| compound | cell volume, lab-measured |
|---|---|
| HoPbAu (F-43m, 12 atoms per cell, diffraction) | 303.2 Å³, or 25.27 Å³ per atom |